First-principles data

Cu₂Zn₂Al₄Te₉ (C2, monoclinic) / HSE / calculated bandgap 2.4 eV
BaSc3Sb2 (P4/nmm) / GGA-PBE / volume 30 Å³/atom
AuAsO₃ (C2/m, monoclinic) / HSE / calculated bandgap 0.4 eV
Ga₂OSe₂ (P3̄m1, trigonal) / r2SCAN+rVV10 / electron density-of-states effective mass 0.19 m_e / smallest principal value of the conduction-band effective mass tensor 0.14 m_e / heaviest principal electron mass 0.36 m_e / splitting between the lowest and next conduction bands at the conduction band minimum 1.06 eV / density of states effective mass of holes m_dh 2.04 m_e / smallest principal effective mass of holes 0.57 m_e
CsRh₃Bi₅ (P6/mmm, hexagonal) / r²SCAN / volume 31 Å³/atom
CaNi₂Ge₂ (I4/mmm, tetragonal) / r²SCAN / reflectance (633 nm) 44 % / luminous transmittance in daylight (10 nm film) 45 % / polarization-dependent reflectance difference (633 nm) 8 points / avg. imaginary dielectric constant from band-to-band transitions (800–2500 nm) 21.1 / average 700–1350 nm optical absorption per particle volume for a small spherical nanoparticle in water 8.7 μm² per μm³ / average 400–700 nm optical absorption per particle volume for a small spherical nanoparticle in water 22.2 μm² per μm³
CdHgZn2S4 (P3m1) / HSE06@PBE / calculated E_g^dir 1.811 eV
beta-LiAl (Fd-3m) / GGA-PBEsol / unit-cell edge length a 6.320 Å / theoretical density 1.785 g cm⁻³ / mean nearest-neighbour distance 2.737 Å / mean interatomic distance between aluminum and its 8 nearest neighbouring atoms 2.737 Å [lab value: a = 6.37 Å (δ, cubic), density = 1.725 g/cm³ (δ, cubic)]
CoFeO(AsO₄) (C2/c, monoclinic) / r2SCAN+U / site magnetic moment (max.) 3.96 μ_B / magnetization 0.00 T / energy of the lowest non-ferromagnetic order relative to the ferromagnetic state -63.2 meV per magnetic atom
RuO₂ (ruthenium(IV) oxide) (P4₂/mnm, tetragonal), -0.5% [110] uniaxial strain / GGA-PBEsol / calculated bandgap 0.0 eV [lab value: unstrained RuO2 (P42/mnm): band gap = 0 eV (a metal, no gap)]
half-Heusler lithium zinc phosphide / GGA-PBEsol (remark: without LO-TO splitting) / maximum zone-center phonon frequency (no LO-TO splitting) 385 1/cm [lab value: highest zone-centre phonon = 363 cm⁻¹ (Raman scattering)]
PtCd3Zn (Cmme) / r²SCAN / volume 23 Å³/atom
K₃CuAg₂As₂ (C2/m, monoclinic) / r²SCAN / calculated direct band gap 1.36 eV
YAs₂P₃ (P2₁/m, monoclinic) / r²SCAN / calculated direct band gap 0.80 eV
TmScS₃ (R32, rhombohedral) / HSE (remark: 4f levels left out) / calculated bandgap 2.9 eV
PbLa₃BiO₄(SO₄)S₂ (Cc, monoclinic) / r2SCAN with spin-orbit coupling / overall single-axis fraction of the CBM spin texture (r2SCAN) 93 % / valley splitting at the valence band maximum (r2SCAN) 0.000 meV
CaCdBi₄O₁₂ (Pm, monoclinic), neutral vacant bismuth site (Vac(Bi)) (site 1 of 2), 36 atoms per supercell / GGA-PBEsol / mean radial displacement of the defect's first coordination shell (positive outward) 0.058 Å / largest displacement magnitude among host-lattice atoms 0.852 Å
Rh₃Te₂ (Cmcm, orthorhombic), double counting: fixed, kelvin: 600 / PBEsol+DMFT at 600 K with a fixed double counting, paramagnetic / E_g (DMFT, paramagnetic) 0.0 eV / DMFT mass enhancement 1.2 / Sommerfeld coefficient γ per formula unit from DMFT 8.4 mJ/(mol K²) / maximum single-axis long-lived local moment of the paramagnetic phase from DMFT 0.1 μ_B / maximum root-mean-square z component of the instantaneous local moment in DMFT 1.18 μ_B
AlPBr₄Cl₄ (F4̄3m, cubic) / r2SCAN+D4 / volume 33 Å³/atom
Ba2NH (R-3m), +1% biaxial strain in the (0001) plane / GGA-PBE / strain-induced change in total energy 1.065 meV atom⁻¹ / direction-averaged in-plane stress σ_ip (positive for tension) 0.803 GPa
Sr₂TiMoO₆ (I4/m, tetragonal), -1% (110) biaxial strain / HSE / maximum atom-resolved spin moment 0.909 μ_B
RbAlF4 (P4/mbm) / r2SCAN+rVV10 / net magnetic moment μ 0.0 μB per atom
ordered YSb₀.₅As₀.₅ (I4₁/amd, tetragonal) / r2SCAN+rVV10 / volume 27 Å³/atom
BaCuSi (P6₃/mmc, hexagonal) / r2SCAN, for the best-conducting or the mean polarisation (remark: above a zero of ε1 at 0.88 eV that is too damped to count) / ħω_p of the lowest plasmon (most conductive polarisation or polarisation average) 2.74 eV